Computed values

monoclinic BaCu2O4 (C2/m), temperature: 300 by Boltzmann equation in r2SCAN+U => mean lattice thermal conductivity at 300 K by the Boltzmann equation in r2SCAN+U 9.95 W/(m K), lattice thermal conductivity in r2SCAN+U at 300 K in the worst direction 2.04 W/(m K), ratio of the lattice thermal conductivity in r2SCAN+U at 300 K in the best direction to that in the worst 12.1, mean width of the phonons, as a share of their frequency, in r2SCAN+U at 300 K 2.1 %, share of the lattice thermal conductivity that is tunnelling between modes at 300 K by the Boltzmann equation in r2SCAN+U 4.58 %
matlockite-type strontium chlorofluoride (P4/nmm) by DFT-r2SCAN => elastic constant C33 76.0 GPa, elastic constant C44 29.4 GPa [lab value: C33 76.8 GPa (ultrasonic and Brillouin scattering), C44 28.7 GPa (ultrasonic and Brillouin scattering)]
tetragonal HfP2S8 (P-4n2) by r2SCAN+rVV10 => electron density of states mass 4.4 m_e, effective density of conduction states at 300 K 2.3e+20 per cm³, distance to the next conduction band 0.00 eV, hole mass 1.9 m_e, hole density of states mass 6.6 m_e, effective density of valence states at 300 K 4.3e+20 per cm³
tetragonal CrMn3Co4 (I4/mmm) by DFT-r2SCAN => states at the Fermi level per eV per atom of its element (Cr 3d) 1.00, states at the Fermi level per eV per atom of its element (Mn 3d) 0.21, states at the Fermi level per eV per atom of its element (Co 3d) 0.38
triclinic C2H8Li2N10O3 (P-1) by r2SCAN+rVV10 => hole density of states mass 15 m_e, effective density of valence states at 300 K 1.5e+21 per cm³, distance to the next valence band 0.07 eV
NiPdTeO6 (P42nm) by r2SCAN+U => bulk over shear modulus 2.66, longitudinal sound speed 6.72 km/s, transverse sound speed 3.36 km/s, mean sound speed 3.77 km/s, Debye temperature 509 K, minimum lattice thermal conductivity 1.5 W/(m K)
tetragonal Hf2ZrC3 (I4/mmm) by DFT-r2SCAN => density of states within about 0.2 eV of the Fermi level 0.120 states/eV per atom
monoclinic Ta6W5Al (C2/m), neutral missing Ta atom (v_Ta) (next to 2 Al, 6 Ta and 6 W), 24-atom cell by r2SCAN+SOC => density of states within about 0.4 eV of the Fermi level 0.727 states/eV per atom
tetragonal U2BiSbTe2 (P-4m2), 1 + 1 superlattice by DFT-r2SCAN => net moment 0.94 μB per atom
hexagonal BiTeCl (bismuth telluride chloride) (P63mc), sheet, 2 layers by PET-OMAD-S+D3(BJ) (machine-learned potential) => cleavage energy 0.49 J/m²
trigonal Cu2ScGaO4 (P-3m1), missing O atom (v_O), site 2d at 1/3 2/3 0.42 by r2SCAN with HSE06 band edges (remark: further charges may be stable) => unpaired electrons (charge +2) 0.00, unpaired electrons (charge +1) 1, unpaired electrons (charge 0) 0.00
trigonal PbRuTeO6 (P312), +2% biaxial strain in the (0001) plane by LAK => largest spin moment on one atom 1.501 μB
CoVAl (I4mm) by DFT-PBEsol (remark: without LO-TO splitting) => top optical phonon 372 cm⁻¹
CoGaHfS5 (P-1) by r2SCAN+rVV10 => calculated least direct gap 0.94 eV
C12H12N4O8P2Zn2 (P21/c) by r2SCAN+rVV10 shifted to the HSE06 gap => onset of direct absorption at 1 per μm 4.63 eV, calculated onset above band gap 0.00 eV, onset of direct absorption at 10 per μm 4.63 eV, direct absorption at 589 nm 0.00 per μm, efficiency of an ideal solar cell 0.5 μm thick by direct absorption 0.0 %
antiperovskite Mn3SnN (Pm-3m) by DFT-r2SCAN => states at the Fermi level per eV per atom of its element (Mn 3d) 0.35, states at the Fermi level per eV per atom of its element (Sn 5s) 0.032, states at the Fermi level per eV per atom of its element (Sn 5p) 0.31, states at the Fermi level per eV per atom of its element (N 2p) 0.071
rhombohedral NaRuO3 (R-3) by DFT-r2SCAN => electrons per atom (filled shells, Ru 4d) 5.6, band centre from the valence band top (filled shells, Ru 4d) -4.30 eV, electrons per atom (filled shells, O 2p) 4.9, band centre from the valence band top (filled shells, O 2p) -3.48 eV
MAB phase manganese aluminum boride, neutral missing B atom (v_B), B-rich by DFT-r2SCAN => defect formation energy 1.83 eV
FeGeS (P21/c), electrons by r2SCAN+SOC (remark: The undoped crystal's own electrons and holes change the coefficient by 10 μV/K or more up to 10¹⁹ per cm³ at 600 K and up to 10²⁰ at 900 K, and the second set's often at heavier doping and lower temperature too. Those values hang on the gap, and on giving electrons and holes the same relaxation time. r2SCAN usually makes a gap too narrow) => Seebeck coefficient at 300 K (doping 1e+18 per cm³) -621 μV/K, Seebeck coefficient at 300 K (doping 1e+19 per cm³) -424 μV/K, Seebeck coefficient at 300 K (doping 1e+20 per cm³) -233 μV/K, Seebeck coefficient at 300 K (doping 1e+21 per cm³) -84 μV/K
cubic Mg2Ni6BC (Fm-3m) by DFT-r2SCAN => field gradient Vzz (Mg) 0.00 ×10²¹ V/m², field gradient Vzz (Ni) 1.83 ×10²¹ V/m², field gradient's asymmetry (Ni) 0.00, quadrupole coupling size (Ni) 7.16 MHz, highest NQR line (Ni) 3.58 MHz, field gradient Vzz (B) 0.00 ×10²¹ V/m²
monoclinic NbMoNi4Si6 (Pm) by MS-B86bl => energy of formation -0.27 eV per atom
triclinic Na4Ge2Se5 (P-1), (1 2 3) slab, 0.5 Se (out of Na4Se5) termination above Ge, Na4Se4.5 (out of Na4Se5) and Ge, from the bulk band edges by r2SCAN+rVV10 => surface ionization energy 5.87 eV
rhombohedral B7P2Bi3Sb2 (R3m) by DFT-r2SCAN => volume 17.3 Å³ per atom
rock-salt NaCl by derived from diffusion Monte Carlo on cohesion (with LDA's fixed nodes) and from the RPA on formation and cohesion (on r2SCAN's orbitals) => shortfall of the RPA's cohesive energy 0.11 eV per atom
cubic K2Pb2O3 (I213) by G0W0 from HSE06 => least direct gap by G0W0 from HSE06 3.25 eV, excess of the least direct gap over the band gap by G0W0 from HSE06 0.11 eV
trigonal MnPd2O6 (P-31m) by r2SCAN+rVV10 and HSE06 => highest polar longitudinal frequency 660 cm-1
rhombohedral ScZr2NbZn8 (R3m) by DFT-r2SCAN => mean Bader basin volume (Sc) 12.1 Å³, mean Bader basin volume (Zr) 16.5 Å³, mean Bader basin volume (Nb) 18.9 Å³, mean Bader basin volume (Zn) 16.1 Å³
La2ZnBi4 (P-4m2) by r2SCAN+rVV10 => energy of formation -0.78 eV per atom
monoclinic Li2Rh2GeO6 (C2/m) by DFT-r2SCAN => mean electron mass 2.40 electron masses
monoclinic K2TlGdI6 (C2) by r2SCAN+rVV10 => nearest neighbours (Gd–I) 3.06 Å, nearest neighbours (Tl–I) 3.39 Å, nearest neighbours (K–I) 3.45 Å
orthorhombic AlMo5 (Cmmm) by optB88-vdW => density of states within about 0.2 eV of the Fermi level 0.665 states/eV per atom
CeUVO6 (P-31c) by r2SCAN+U => electrons per atom (filled shells, U 5f) 2.4, band centre from the valence band top (filled shells, U 5f) -4.07 eV, electrons per atom (filled shells, V 3d) 3.1, band centre from the valence band top (filled shells, V 3d) -3.04 eV, electrons per atom (filled shells, O 2p) 4.7, band centre from the valence band top (filled shells, O 2p) -4.48 eV